Calculated properties

Crystal; Space group; Case; Method; Result; measured
HgCd2; I4/mmm; -; r²SCAN+rVV10, for the best-conducting or the mean polarisation; energy of the lowest plasmon for the best-conducting or the mean polarisation 7.42 eV; -
MnBa3N3; P6_3/m, no. 176; -; r²SCAN+rVV10; "spin polarisation of the current, negative for the minority spin 0.0 %; root-mean-square Fermi velocity 2.65 10⁵ m/s; lowest plasma frequency of any direction 0.35 eV; resistivity times mean free path 52.0 10⁻¹⁶ Ω m²; resistivity times mean free path, along the best axis 18.1 10⁻¹⁶ Ω m²; resistivity times mean free path, along the worst axis 848.5 10⁻¹⁶ Ω m²"; -
Tl4CsF5; I4, no. 79; -; DFT-HSE06; theoretical band gap 3.92 eV; -
YOF; Fddd, no. 70; -; DFT-r2SCAN; "density 5.18 g/cm³; energy above competing phases 30 meV/atom; cohesive energy 6.79 eV/atom"; YOF (rhombohedral, R-3m): density = 5.23 g/cm³ (powder, X-ray density, X-ray diffraction)
Pd6SiAs2; P-62m, no. 189; -; DFT-r2SCAN; volume 15.0 Å³/atom; -
LiSn2Sb2Te; R-3m; -; DFT-r2SCAN; volume 28.8 Å³/atom; -
K3VF6; R-3m; -; r²SCAN+U; formation energy -3.15 eV/atom; K3VF6 (phase not stated): formation enthalpy = -3026 kJ/mol (single crystal, 298 K)
melilite-type MnSr2Si2O7; -; -; DFT-r2SCAN; net magnetic moment 0.00 μB/atom; -
V3GeN; Cmcm, no. 63; -; DFT-r2SCAN; "density 6.78 g/cm³; energy above competing phases 15 meV/atom; cohesive energy 5.34 eV/atom; states at Fermi level 0.73 per eV per atom"; -
BN; F-43m, no. 216; -; SevenNet-0 (machine-learned potential); volume 5.9 Å³/atom; volume = 5.91 Å³/atom (diffraction)
thortveitite-type Cd2As2O7; -; -; DFT-r2SCAN; "density 5.34 g/cm³; energy above competing phases 0 meV/atom; cohesive energy 3.94 eV/atom"; -
HfZrC2; P4/nmm; 2 + 2 superlattice; DFT-PBEsol; density of states within about 0.4 eV of the Fermi level 0.157 states/eV per atom; -
HAlO2; Pmn21; -; GW (G₀W₀@PBE); theoretical smallest direct gap 8.832 eV; -
B2 LuAu; Pm-3m; on the lattice of YAu; DFT (LDA); "density of states within about 0.2 eV of the Fermi level 0.493 states/eV per atom; mean Fermi velocity 6.960 10⁵ m/s"; -
CuAgBr2; R3m, no. 160; -; DFT-PBE; "hole mass (harmonic mean over directions) 0.515 m_e; shear modulus (Hill average) 6.89 GPa; Young's modulus (Hill average) 19.34 GPa; elastic constant C11 41.28 GPa; elastic constant C12 25.48 GPa"; -
MnBiBa3F5; P4/nmm, no. 129; double counting: following, kelvin: 600; PBEsol+DMFT at 600 K; magnetic ions' share of the states at the poorer edge of the gap by DMFT, taken as 0 if there is no gap or a wide band sets it 12 %; -
ordered Ge0.5Si0.5C; R3m, no. 160; +2.4% biaxial strain in the (0001) plane; DFT-PBEsol; mean electron effective mass 0.33 m_e; -
Cr2CaAs2; I4/mmm, no. 139; -; DFT-r2SCAN; net magnetic moment 0.00 μB/atom; -
HfLu2O5; Cmcm, no. 63; -; PET-OMat, quasi-harmonic to first order, on a structure that the potential relaxed and DFT didn't; thermal expansion along c at 300 K by a learned potential 2.0 10⁻⁶/K; -
WS2; -; sheet; DFT (LDA); lowest optical phonon at the zone centre (negative if imaginary) 298.8 cm⁻¹; -
Cu3OCl4; P2/c; -; rev-vdW-DF2; volume 22.7 Å³/atom; -
CoSn2; I4/mcm, no. 140; -; DFT-PBEsol; volume 17.7 Å³/atom; volume = 18.42 Å³/atom (diffraction)
WRb2O4; C2/m, no. 12; -; DFT-r2SCAN; volume 20.4 Å³/atom; volume = 20.38 Å³/atom (diffraction)
TiC; Fm-3m; on the lattice of ZrC; DFT-PBEsol; phonon-limited resistivity at 300 K 88.7 μΩ cm; unstrained TiC (face-centred cubic, Fm-3m): resistivity = 68 μΩ cm (298 K)